DFT results

| Crystal | Symmetry | Case | measured | Theory | Remark | Computed electronic band gap [eV] |
|---|---|---|---|---|---|---|
| Ni5SnAs2 | Immm | - | - | hybrid DFT (HSE06) | - | 0.00 |
| BaCaAs2 | P-6m2 | - | - | hybrid DFT (HSE06) | - | 0.53 |
| Sr2CdO2Br2 | C2/m | - | - | DFT (r2SCAN) | - | 3.69 |
| Ho2S3 | P21/m | - | band gap 2.58 eV (monoclinic) | hybrid DFT (HSE06) | 4f levels left out | 2.30 |
| Ni4Sn | R-3m | constrained to the Cu4Sn lattice | - | DFT (PBEsol) | - | 0.00 |
| NaLi2As | Fm-3m | - | - | hybrid DFT (HSE06) | - | 1.76 |
| LiWO3 | R3c | - | - | hybrid DFT (HSE06) | - | 0.00 |
| Pt2SnVSe6 | P-1 | - | - | r²SCAN+rVV10 | - | 0.00 |
| Pd2Pt6Cu | P-6m2 | - | - | DFT (r2SCAN) | - | 0.00 |
| Sr2ScO3F | P4/nmm | - | Sr2ScO3F (K2MgF4-type layered perovskite, I4/mmm): band gap 5.38 eV (powder, diffuse reflectance spectroscopy) | hybrid DFT (HSE06) | - | 5.24 |
| Sr7Mn16GeF48 | P31m | - | - | hybrid DFT (HSE06) | - | 4.66 |
| Hf4LiCu | Cmmm | - | - | DFT-LDA | - | 0.00 |
| Ge2SSeTe2 | P3m1 | constrained to the Sn2SSeTe2 lattice | - | hybrid DFT (HSE06) | - | 0.00 |
| HgZn(SCN)4 | I-4 | - | - | hybrid DFT (HSE06) | - | 3.64 |
| C22H28Ag2N4O10S2 | P-1 | - | - | hybrid DFT (HSE06) | - | 3.21 |
| LuNa2GaS4 | I-4 | constrained to the LuAg2GaS4 lattice | - | hybrid DFT (HSE06) | - | 4.14 |
| TaBAsO | P4/nmm | on the lattice of VBAsO | - | SCAN+rVV10 | - | 0.00 |
| SrSc2S4 | I422 | constrained to the SrAl2S4 lattice | - | EV93 | - | 1.68 |
| Sr4Te2SeS | P2/m | - | - | hybrid DFT (HSE06) | - | 2.45 |
| ZrIrCuAl | F-43m | - | - | DFT-LDA | - | 0.00 |
| Na2FePdO4 | P2/m | - | - | hybrid DFT (HSE06) | - | 1.10 |
| BaCaAu2P2 | P-3m1 | - | - | M05 | - | 0.63 |
| 1T-iron diiodide | - | structure optimized with r2SCAN+rVV10+U | - | PBEsol+DMFT at 600 K, paramagnetic | - | 2.90 |
| (Bi0.9335B0.0665)2Te3 | R-3m | disordered solid solution | - | hybrid DFT (HSE06) | The cell didn't keep the structure that is given, since its atoms moved up to 1.2 Å from their sites, so its values are those of a distorted form | 1.08 |